Computed values

## MgPdPt2O6 (Cmmm), Mg vacancy, in equilibrium with the phases into which the crystal would decompose
r²SCAN with HSE06 band edges results
remark: further charges may be stable
E_form (EF at midgap): 2.49 eV

## strontium calcium ruthenium oxide (SrCaRu₂O₈) (P3̄m1)
r²SCAN results
bulk elastic modulus: 55 GPa

## Zr₄C₂BiS (P6̄m2)
r²SCAN results
L*: 78
a*: 0.00
CIELAB b* (+ yellow, − blue): 9
chroma C*: 9

## lithium iron cobalt arsenide (Li₄Fe₃CoAs₄) (P4̄2m)
r²SCAN+DMFT at 600 K with a fixed double counting results
percentage of magnetic-ion-derived states at the poorer edge of the DMFT gap Eg, reported as 0 if Eg is zero or set by a wide band: 0.00 %

## HfYOF₅ (Pmc2₁)
r²SCAN results
r2SCAN electronic dielectric constant: 2.99

## RuAs₃O₉ (P1̄)
r²SCAN results
formation energy relative to the convex hull: 67 meV per atom
cohesive energy: 4.26 eV atom⁻¹
crystallographic density Dx: 3.79 g/cm^3

## intermetallic LaMg₂ (P6₃/mmc)
r²SCAN results
resistivity temperature coefficient α at 300 K: 0.34 % per K
volume resistivity at 77 K: 33 μΩ·cm
300 K resistivity of a 8 nm line along the most conductive of the three axes: 170 μΩ·cm
current-weighted MFP at 300 K: 2.1 nm
Drude scattering time τ at 300 K: 5.3 fs
Wiedemann–Franz estimate of κe at T = 300 K: 4.8 W/m·K

## non-crystalline Sn₀.₆₈Zn₀.₂₃Hf₀.₀₉O₁.₇₇
r²SCAN+rVV10 results
remark: a learned potential made the glass
harmonic vibrational heat capacity per unit mass at 100 K: 0.161 J g⁻¹ K⁻¹
harmonic vibrational heat capacity per unit mass at 150 K: 0.238 J g⁻¹ K⁻¹
harmonic vibrational heat capacity per unit mass at 200 K: 0.298 J g⁻¹ K⁻¹
harmonic vibrational heat capacity per unit mass at 250 K: 0.343 J g⁻¹ K⁻¹
harmonic vibrational heat capacity per unit mass at 300 K: 0.376 J g⁻¹ K⁻¹
harmonic vibrational heat capacity per unit mass at 400 K: 0.418 J g⁻¹ K⁻¹

## lanthanum nickel oxide (La₂Ni₂O₅) (C2/c), (011) surface, terminated by O over 2 O, from the bulk band edges
r²SCAN+U results
E_vac − E_VBM: 5.1 eV

## Sr₂NF (R3m)
r²SCAN results
remark: elastically unstable
stiffness matrix element C11: 118 GPa
stiffness matrix element C12: 37.1 GPa
stiffness matrix element C13: 15.9 GPa
stiffness matrix element C33: 120 GPa
stiffness matrix element C44: -4.6 GPa
stiffness matrix element C14: -6.1 GPa

## intermetallic WAu₂Ni₂ (C2/m)
r²SCAN results
E_f: 0.2 eV atom⁻¹

## Al₄P₆S₁₈ (C2), Cl at the S position (ClS), on the 4c site with fractional coordinates (0.08, 0.02, 0.76)
DD-RSH-CAM results
charge-state transition level (-1/+1) referenced to the VBM: 2.09 eV
charge-state transition level (-1/+1) under the CBM: 1.61 eV

## TaRuRhZn (F-43m)
r²SCAN results
interband part of Im ε(ω) at a photon energy of 0.5 eV: 40
interband part of Im ε(ω) at a photon energy of 0.75 eV: 31
interband part of Im ε(ω) at a photon energy of 1 eV: 32
interband part of Im ε(ω) at a photon energy of 1.25 eV: 29
interband part of Im ε(ω) at a photon energy of 1.5 eV: 27
interband part of Im ε(ω) at a photon energy of 2 eV: 26

## silver cadmium aluminum oxide (AgCd₂AlO₄) (I4̄2m)
r²SCAN results
remark: without LO-TO splitting
highest optical phonon frequency at Γ: 711 cm^-1

## half-Heusler PdTiGe, (110) plane strained biaxially by -1.5%
PET-OMat-S (machine-learned potential) results
atomic volume: 17 Å³/atom
observed: unstrained PdTiGe (P-62m): volume 15.52 Å³/atom (293 K, diffraction)

## wurtzite BeTe
r²SCAN results
low-frequency dielectric constant: 8

## monoclinic ZrO₂, Hf-Cl pair (HfZr–ClO)
HSE results
binding energy Eb (energy released on pairing) for (Cl_O–Hf_Zr)• from Cl_O• + Hf_Zr×: 0.00 eV
binding energy Eb (energy released on pairing) for (Cl_O–Hf_Zr)× from Cl_O× + Hf_Zr×: 0.00 eV
binding energy Eb (energy released on pairing) for (Cl_O–Hf_Zr)′ from Cl_O′ + Hf_Zr×: 0.00 eV

## cerium plutonium oxide (CePuO₄) (R3̄m)
r²SCAN+U results
formation energy relative to the convex hull: 0.0 meV per atom
crystallographic density Dx: 9.33 g/cm^3

## AgAsSe (Pnma)
r²SCAN+rVV10 results
N_4d(EF) of Ag in states/(eV·Ag atom): 0.022
N_4s(EF) of As in states/(eV·As atom): 0.016
N_4p(EF) of As in states/(eV·As atom): 0.092
N_4p(EF) of Se in states/(eV·Se atom): 0.084

## Sr2Ru3O10 (P-1)
r²SCAN results
atomic volume: 13 Å³/atom

## GaZr on top of a-ZrO₂
r²SCAN results
remark: a learned potential made the glass; this method failed a lab check: effective work function on HfO₂
effective work function of the metal on the dielectric: 3.85 eV

## manganese indium aluminum telluride (MnInAlTe₄) (I4̄)
r²SCAN+rVV10 and PBEsol+U results
stiffness matrix element C11: 41.9 GPa
stiffness matrix element C12: 19.2 GPa
stiffness matrix element C13: 26.3 GPa
stiffness matrix element C33: 44.8 GPa
stiffness matrix element C44: 22.8 GPa
stiffness matrix element C66: 17.9 GPa

## D8₈ Mn₅Si₃
r²SCAN results
root mean square atomic displacement (Mn, ∥ c, 298 K): 0.074 Å
rms thermal displacement of Mn atoms normal to the c axis at 298 K: 0.068 Å
root mean square atomic displacement (Si, ∥ c, 298 K): 0.081 Å
rms thermal displacement of Si atoms normal to the c axis at 298 K: 0.063 Å

## palladium ruthenium fluoride (Pd₂RuF₈) (C2/m)
r²SCAN results
average QTAIM charge of Pd: 1.35 e
average QTAIM charge of Ru: 2.23 e
average QTAIM charge of F: -0.62 e

## platinum sulfide (PtS) (P4₂/mmc), (100) plane strained biaxially by -3%
GFN1-xTB (tight binding) results
lowest Γ-point phonon frequency excluding acoustic modes (imaginary reported as negative): 75.96 cm^-1

## LiUO₅B (P2₁/c)
r²SCAN results
U 6d electron count per atom (filled states): 1.7
mean energy of the filled uranium 6d states measured from the valence band edge: -3.42 eV
U 5f electron count per atom (filled states): 2.5
mean energy of the filled uranium 5f states measured from the valence band edge: -1.85 eV
B 2p electron count per atom (filled states): 1.0
mean energy of the filled boron 2p states measured from the valence band edge: -4.28 eV

## non-crystalline Si–Te–Se (25 at.% Si, 50 at.% Te and 25 at.% Se)
r²SCAN+rVV10 results
remark: a learned potential made the glass
relative permittivity εr (static): 12.5

## intermetallic CaMg₆Zn₂ (P4/mmm)
r²SCAN results
E_f: -0.1 eV atom⁻¹

## intermetallic Mg₃Y₂CuAu (Amm2)
r²SCAN+SOC results
DOS near EF (about ±0.2 eV): 0.567 states/eV per atom

## intermetallic NiRh₃Ga₄ (Fmmm)
r²SCAN results
shortest Ni–Ga bond length: 2.57 Å
shortest Rh–Ga bond length: 2.57 Å

## sodium barium vanadium selenide (Na₂BaVSe₄) (I4̄2m)
r²SCAN+rVV10 results
shortest V–Se bond length: 2.35 Å
shortest Na–Se bond length: 2.81 Å
shortest Ba–Se bond length: 3.41 Å

## cesium silver lead chloride (CsAgPb₂Cl₇) (I4̄m2)
r²SCAN+rVV10 results
average QTAIM atomic volume of Cs: 39.4 Å^3
average QTAIM atomic volume of Ag: 19.2 Å^3
average QTAIM atomic volume of Pb: 21.3 Å^3
average QTAIM atomic volume of Cl: 32.0 Å^3